At the DFT-r2SCAN level, MoSi (space group No. 198) shows a crystallographic density D_x of 7.19 g/cc, an E_hull (compound itself excluded from the hull) of 107 meV atom⁻¹, an E_coh of 5.47 eV/atom and a total density of states (TDOS) at E_F of 0.61 per eV per atom.

According to DFT-r2SCAN, BeTiSi (space group No. 62) has a crystallographic density D_x of 3.84 g/cc, an E_hull (compound itself excluded from the hull) of -37 meV atom⁻¹, an E_coh of 4.97 eV/atom and a total density of states (TDOS) at E_F of 0.28 per eV per atom.

According to r2SCAN+rVV10, alpha-TiNI (space group No. 59) has an E_exf per unit area of 17.2 meV/Å², an ionisation energy of a free-standing layer of 5.57 eV, a net magnetic moment per unit area of a freestanding monolayer of 0 μB per nm², a calculated offset of the lowest direct gap above the band gap E_g in a free-standing single layer of 0.00 eV and a calculated ΔE_g (free-standing 1L − bulk) of 0.10 eV.

According to r2SCAN, of the electrons alone, at long wavelengths, SrAu₂S₄O₁₆ (space group No. 15) has an optical birefringence of 0.403 and a RI of 1.741.

According to r2SCAN+rVV10, UHg₂O₄ (space group No. 12) has a modulus of rigidity of 30 GPa and a Young's modulus of 81 GPa.

At the DFT-HSE06 level, AuTeBr₈ (space group No. 2) shows a calculated bandgap energy of 1.9 eV.

According to an optimally tuned hybrid (PBE-based, with a spin-orbit correction), YI₃ (space group No. 194) has a calculated E_g^dir − E_g (optimally tuned hybrid) of 0.00 eV.

At the DFT-PBEsol level, Li2SrCdP2 (space group Pmc21) shows a crystallographic density D_x of 3.87 g/cc.

At the DFT-r2SCAN level, CsNbO2F2 (space group Amm2) shows an average volume per atom of 17 Å³ per atom.

At the r2SCAN+U level, Mo₂AuRbF₆ (space group No. 225) shows a magnetic moment per atom of 0.0 Bohr magnetons per atom.

According to DFT-PBEsol, HfSiC2 (space group P3m1) has a length of lattice vector a of 3.362 Å, a length of lattice vector c of 5.328 Å, a crystallographic density D_x of 7.345 g/cc, a mean nearest-neighbour distance of 1.948 Å, a shortest C–neighbor distance in the first coordination shell of 1.854 Å and a longest C–neighbour distance in the first coordination sphere of 2.228 Å.

Measurements on FeCo2Ge (Fm-3m) find a saturation moment per atom of 1.498 μB (polycrystal, saturation magnetization). According to DFT (LDA), FeCo₂Ge (space group No. 225) has a maximum atomic magnetic moment μ_max of 2.58 Bohr magnetons, a spontaneous magnetization of 1.34 T, a modulus of the electron spin polarization P(E_F) of 72 % and an energy of the lowest non-ferromagnetic order relative to the ferromagnetic state of 59 meV per magnetic atom.

According to DFT-HSE06, NbSeBr (space group No. 115) has a calculated bandgap energy of 0.5 eV.

In experiments on Al0.5In0.5P (alloy, F-43m), the smallest direct gap is 2.61 eV (film, 6e+17 carriers per cm³, p-type cladding layer in laser structure, photoreflectance). According to GLLB-SC, InAlP2 (space group P-4m2) (+0.8% biaxial strain in the (100) plane) has a calculated bandgap energy of 2.6 eV.

According to DFT-HSE06, Cs2SnBiAs (space group C2/m) has a calculated direct band gap of 1.36 eV.

As measured, SiC (6H, P63mc) has a thermal conductivity of 4.9 W/(cm K), or 490 W/(m K) (293 K, doping 1e17 cm-3) and a thermal conductivity of 4.9 W/(cm K) (single crystal, in the basal plane, 300 K, n-type, N impurity 1e17 per cm3, longitudinal heat flow). As measured, unstrained SiC (6H, P63mc) has a thermal conductivity of 273 W/(m K) (single crystal, along c, 300 K, semi-insulating). According to DFT-PBEsol, moissanite-6H (SiC) (+1.6% [0001] uniaxial strain) has a lowest zone-center optical phonon frequency (negative if imaginary) of 138.9 cm^-1, a directionally averaged lattice thermal conductivity κ_L at 300 K of 324.7 W/(m·K), a κ_L perpendicular to c at 300 K of 370.0 W/(m·K), a phonon thermal conductivity along the c-axis at 300 K of 234.2 W/(m·K) and an average κ_L at 300 K (isotopically pure) of 365.4 W/(m·K).

According to DFT-r2SCAN, Ru₂AlTa (space group No. 123) has a mean density of states in a window of roughly ±0.2 eV centred on E_F of 0.201 states/eV per atom, an average Fermi velocity of 4.939 10⁵ m/s, a polarization-averaged intraband plasma energy of 3.432 eV, an unscreened plasma energy in the basal plane of 3.834 eV, a ħω_p,c of 2.437 eV and a ρ_0λ averaged over transport directions of 28.15 10⁻¹⁶ Ω m².

According to DFT-r2SCAN, RhRuSi (space group No. 62) has an E_f of -0.5 eV/atom.

When VKO3 (Pbcm) is measured, the band gap is 3.1 eV (powder, 295 K, diffuse reflectance). At the DFT-HSE06 level, VKO₃ (space group No. 38) shows a calculated bandgap energy of 4.0 eV.

Measurements on CdTe2 (Pa-3) find a band gap of 1.08 eV (film, indirect gap). At the DFT-HSE06 level, CdTe2 (space group Pa-3) shows a calculated bandgap energy of 1.1 eV.

At the DFT-PBEsol level, WTaSi (space group No. 156) shows a lowest zone-center optical phonon frequency (negative if imaginary) of 82.52 cm^-1.

When unstrained LaZn (Pm-3m) is measured, the volume is 26.37 Å³/atom (diffraction). According to revPBE, LaZn (space group Pm-3m) (-1% biaxial strain in the (110) plane) has an average volume per atom of 27 Å³ per atom.

At the DFT-PBE level, CdLi₄P₂ (space group No. 166) shows an E_f of -0.6 eV/atom.

According to PET-OMAD-S (machine-learned potential), MoSiC₂ (space group No. 186) has a single-crystal elastic constant C44 of 49.42 GPa, a Hill-averaged Poisson ratio of 0.340, a longitudinal sound velocity v_l (polycrystalline) of 7.625 km s⁻¹, an aggregate shear-wave velocity V_S of 3.754 km s⁻¹ and a Debye temperature from elastic wave velocities of 556.9 K.